r2SCAN meta-GGA run on BaSrCu3O5 (Amm2), biaxially strained by -2% in the (001) plane finished: D(E) averaged from about 0.2 eV below to about 0.2 eV above EF = 0.313 states/eV per atom, strain energy Es = 5.610 meV per atom, ⟨σ∥⟩ (tension positive) = -3.105 GPa
v2-sregTM run on CrPb (P213) (remark: not the ground state) finished: D(E) averaged from about 0.2 eV below to about 0.2 eV above EF = 0.908 states/eV per atom, spin polarization around the Fermi energy = -22.84 %, largest on-site spin moment = 3.461 Bohr magnetons
WC run on CuAl6 (C2/m), pressurized to 15 GPa finished: D(E) averaged from about 0.2 eV below to about 0.2 eV above EF = 0.305 states/eV per atom
WC run on MnNi5Ga4 (P4/mmm), pressurized to 5 GPa finished: D(E) averaged from about 0.2 eV below to about 0.2 eV above EF = 0.515 states/eV per atom, spin polarization around the Fermi energy = -10.58 %, largest on-site spin moment = 3.551 Bohr magnetons
optB88-vdW run on LaPtGa2 (Cmcm), (100) surface, 8.7 Å film finished: D(E) averaged from about 0.2 eV below to about 0.2 eV above EF = 0.699 states/eV per atom
TASK run on ordered NiGe0.5Si0.5 (P4/nmm), biaxially strained by +1.5% in the (001) plane (remark: doubtful) finished: D(E) averaged from about 0.2 eV below to about 0.2 eV above EF = 0.278 states/eV per atom
DFT (PBEsol) run on Zr4O (Pm-3m) finished: D(E) averaged from about 0.2 eV below to about 0.2 eV above EF = 0.752 states/eV per atom, intraband plasma frequency ωp (isotropic average) = 4.844 eV, orientation-averaged ρλ product = 10.62 10⁻¹⁶ Ω m²
OFR2 run on BaCu2BP (I4mm), on the lattice of BaIr2BP finished: D(E) averaged from about 0.2 eV below to about 0.2 eV above EF = 0.447 states/eV per atom
DFT (PBEsol) run on RbCd4P2Bi (R-3m) finished: D(E) averaged from about 0.2 eV below to about 0.2 eV above EF = 0.146 states/eV per atom
HSE06 hybrid DFT run on Ta2W3Mo2 (R-3m), biaxially strained by -2% in the (0001) plane finished: D(E) averaged from about 0.2 eV below to about 0.2 eV above EF = 0.249 states/eV per atom, strain energy Es = 17.19 meV per atom, ⟨σ∥⟩ (tension positive) = -8.421 GPa
DFT (PBEsol) run on MnPtPdNi (P2/m) finished: D(E) averaged from about 0.2 eV below to about 0.2 eV above EF = 0.772 states/eV per atom, average band velocity magnitude at EF = 3.841 10⁵ m/s, spin polarization around the Fermi energy = -13.91 %, largest on-site spin moment = 3.727 Bohr magnetons
DFT-LDA run on CaPd2Sn, (001)-cut slab, thickness t ≈ 11 Å (ordered-cell indices), Sr substitution at the outermost Ca sites finished: D(E) averaged from about 0.2 eV below to about 0.2 eV above EF = 0.397 states/eV per atom
r2SCAN+SOC run on Ag2Zn3Al3 (R32) (remark: doubtful) finished: D(E) averaged from about 0.2 eV below to about 0.2 eV above EF = 0.174 states/eV per atom
DFT (PBEsol) run on In7Sn2 (P-31m) finished: D(E) averaged from about 0.2 eV below to about 0.2 eV above EF = 0.553 states/eV per atom
SG4 run on Ni2AuCuSn4 (P-3m1) finished: D(E) averaged from about 0.2 eV below to about 0.2 eV above EF = 0.418 states/eV per atom
r2SCAN meta-GGA run on AlB2-type tantalum diboride, shear strain of +3.6% between the [0001] and [11-20] directions finished: D(E) averaged from about 0.2 eV below to about 0.2 eV above EF = 0.318 states/eV per atom, average band velocity magnitude at EF = 9.026 10⁵ m/s, strain energy Es = 8.226 meV per atom, shear stress = 7.882 GPa
HSE06 hybrid DFT run on Pb2Si3 (R-3m), in the Sn2Si3 lattice finished: D(E) averaged from about 0.2 eV below to about 0.2 eV above EF = 0.023 states/eV per atom
DFT (PBEsol) run on Nb (columbium), uniaxial strain ε = +1.5% along [001] finished: D(E) averaged from about 0.2 eV below to about 0.2 eV above EF = 1.518 states/eV per atom, average band velocity magnitude at EF = 5.624 10⁵ m/s, intraband plasma frequency ωp (isotropic average) = 9.372 eV, ωp (basal plane) = 9.427 eV, intraband plasma frequency ωp (E ∥ c) = 9.262 eV, orientation-averaged ρλ product = 3.847 10⁻¹⁶ Ω m² [measured: unstrained Nb (Im-3m): plasma energy 7.21 eV (from infrared Drude fit, optical), product of resistivity and mean free path 3.7 10⁻¹⁶ Ω m² (the empirical constant of Goodman and Kuhn)]
HSE12 run on MoSi2-type Au2Al, biaxially strained by -1% in the (001) plane finished: D(E) averaged from about 0.2 eV below to about 0.2 eV above EF = 0.194 states/eV per atom, average band velocity magnitude at EF = 13.71 10⁵ m/s, strain energy Es = 1.939 meV per atom, ⟨σ∥⟩ (tension positive) = -1.742 GPa
HSE06 hybrid DFT run on MnFe2Ru (I4/mmm) finished: D(E) averaged from about 0.2 eV below to about 0.2 eV above EF = 0.913 states/eV per atom, average band velocity magnitude at EF = 4.113 10⁵ m/s
r2SCAN meta-GGA run on Co4Pd3Ni3 (P3m1) finished: D(E) averaged from about 0.2 eV below to about 0.2 eV above EF = 1.010 states/eV per atom, spin polarization around the Fermi energy = -71.53 %, largest on-site spin moment = 2.131 Bohr magnetons
r2SCAN meta-GGA run on MgScNi (P4/mmm), (110) surface, 9.0 Å film finished: D(E) averaged from about 0.2 eV below to about 0.2 eV above EF = 0.675 states/eV per atom
HSE06 hybrid DFT run on MgYScPt2 (I-4m2), +1.5% equibiaxial strain in (001), other strain components zero finished: D(E) averaged from about 0.2 eV below to about 0.2 eV above EF = 0.522 states/eV per atom, strain energy Es = 5.756 meV per atom, ⟨σ∥⟩ (tension positive) = 2.885 GPa
rMS-RPBEl run on LiCu3 (Pmm2), in the PdCu3 lattice finished: D(E) averaged from about 0.2 eV below to about 0.2 eV above EF = 0.309 states/eV per atom
HSE06 hybrid DFT run on Y2Co5As2 (P4/mmm) finished: D(E) averaged from about 0.2 eV below to about 0.2 eV above EF = 0.226 states/eV per atom, spin polarization around the Fermi energy = -1.47 %, largest on-site spin moment = 1.883 Bohr magnetons
optB88-vdW run on Ta4AuC2As (P-6m2) finished: D(E) averaged from about 0.2 eV below to about 0.2 eV above EF = 0.365 states/eV per atom
WC run on La4Au3Zn (P4/mmm), pressurized to 8 GPa finished: D(E) averaged from about 0.2 eV below to about 0.2 eV above EF = 0.840 states/eV per atom
HSE06 hybrid DFT run on AgBi3Se6 (P-1) finished: D(E) averaged from about 0.2 eV below to about 0.2 eV above EF = 0.187 states/eV per atom
r2SCAN meta-GGA run on TaMoRu3Co3 (P4mm) finished: D(E) averaged from about 0.2 eV below to about 0.2 eV above EF = 0.768 states/eV per atom
OFR2 run on SrMnGe (P4/nmm), uniaxial strain ε = +1% along [001] finished: D(E) averaged from about 0.2 eV below to about 0.2 eV above EF = 0.596 states/eV per atom, spin polarization around the Fermi energy = -39.92 %, largest on-site spin moment = 2.491 Bohr magnetons [measured: unstrained SrMnGe (P4/nmm): ordered moment 3.29 μB (powder, for Mn, neutron diffraction)]
rev-vdW-DF2 run on Nb2TiSe6 (C2/m) finished: D(E) averaged from about 0.2 eV below to about 0.2 eV above EF = 0.578 states/eV per atom
r2SCAN meta-GGA run on ErMn2Si2 (I4/mmm) finished: D(E) averaged from about 0.2 eV below to about 0.2 eV above EF = 1.319 states/eV per atom, spin polarization around the Fermi energy = -73.50 %, largest on-site spin moment = 2.644 Bohr magnetons [measured: ordered moment 8.9 μB (for Er, 1.8 K, neutron powder diffraction)]